Calculations on Sr2Rh2Cu [Immm] with r2SCAN yield a Sr 4d projected DOS at the Fermi level (states/eV per Sr atom) of 0.28, a Rh 4d projected DOS at the Fermi level (states/eV per Rh atom) of 0.51 and a Cu 3d projected DOS at the Fermi level (states/eV per Cu atom) of 0.17.
With r2SCAN, we obtain for Pd12In3Ge [P4/mmm] an avg. Bader charge (Pd) of -0.25 e, an avg. Bader charge (In) of 0.85 e and an avg. Bader charge (Ge) of 0.50 e.
Calculations on monoclinic LaNi3Cu9 [C2/m] with r2SCAN yield a La 5d projected DOS at the Fermi level (states/eV per La atom) of 0.52, a La 4f projected DOS at the Fermi level (states/eV per La atom) of 0.081, a Ni 3d projected DOS at the Fermi level (states/eV per Ni atom) of 0.69 and a Cu 3d projected DOS at the Fermi level (states/eV per Cu atom) of 0.11.
With r2SCAN, we obtain for Al on Si's site next to Si on C's site in 4H-SiC [P63mc] a binding energy (energy cost of separating the pair) for Al_{Si}⁻ + Si_{C}⁺ ⇌ (Al_{Si}-Si_{C})⁰ of 0.62 eV and a binding energy (energy cost of separating the pair) for Al_{Si}⁻ + Si_{C}⁰ ⇌ (Al_{Si}-Si_{C})⁻ of -0.43 eV.
With r2SCAN+rVV10, we obtain for P6/mmm ZrB2(11-20) on P63/m Nb3Te4(10-10) an ideal work of separation (W_sep) of 2.55 J/m2, a minimum interfacial distance of 2.14 Å and a contact potential difference of 0.32 eV.
With r2SCAN, we obtain for orthorhombic Zr3Rh5 [Cmmm] a number of electrons in occupied 4d states per Zr atom of 2.8, a mean energy of the filled zirconium 4d states measured from the Fermi level of -3.03 eV, a number of electrons in occupied 4d states per Rh atom of 8.3 and a mean energy of the filled rhodium 4d states measured from the Fermi level of -2.75 eV.
Calculations on tetragonal Ti2Pt2GaSb(1 1 2) surface [I-42d] (terminated by GaSb over 2 Pt, from the bulk band edges) with HSE06 yield a VBM depth below vacuum of 5.22 eV.
Calculations on hafnium lead carbide MAX phase(11-20) surface (5.0 Å film) with rev-vdW-DF2 yield a DOS near EF (about ±0.2 eV) of 0.675 states/eV per atom.
With Vashishta (force field), we obtain for α-quartz silica a mean atomic volume of 12.6 Å³/atom. As measured, SiO2 (P3221) has a volume of 12.58 Å³/atom (diffraction).
Calculations on VMnIrPt [Pmmm] with PBEsol (remark: doubtful) yield a lowest Γ-point phonon frequency excluding acoustic modes (imaginary reported as negative) of 102.2 1/cm.
Calculations on HfV4O6 [P-31m] with r2SCAN+U yield an E_form of -2.53 eV/atom.
Calculations on monoclinic Ti3ICl7 [Cm] with r2SCAN+U+rVV10 yield a distance to the convex hull of 21 meV atom⁻¹, a mass density of 3.03 g/cc and a ΔEf with SOC of -1.754 eV/atom.
With r2SCAN+rVV10, we obtain for monoclinic Cs4HBr2F [P2/m] an EFG tensor eigenvalue Vzz for H of -0.031 ×10²¹ V/m², an asymmetry parameter of the electric field gradient at H of 0.21, a size of the H NMR quadrupolar coupling CQ of 0.0022 MHz, a highest NQR transition frequency for H of 0.0017 MHz, an EFG tensor eigenvalue Vzz for F of 0.189 ×10²¹ V/m² and an asymmetry parameter of the electric field gradient at F of 0.81.
With r2SCAN+rVV10, we obtain for triclinic SnMo2Se5 [P1] a mean atomic volume of 22.8 Å³/atom.
With r2SCAN, we obtain for orthorhombic CaAu5Ge2 [Immm] (remark: elastically unstable) a mass density of 12.1 g/cc.
With HSE06, we obtain for tetragonal MgSnSe2 [P4/mmm] (on the lattice of MgPbSe2) a theoretical energy gap of 0.00 eV.